The ionization potential of the copper atom is 745 kJ/mol.

Zinc's ionization potential is 906 kJ/mol.

The ionization potential of the gallium atom is 579 kJ/mol.

The ionization potential of germanium is 762 kJ/mol.

The ionization potential of arsenic is 944 kJ/mol.

Tables give the ionization potential of selenium as 941 kJ/mol.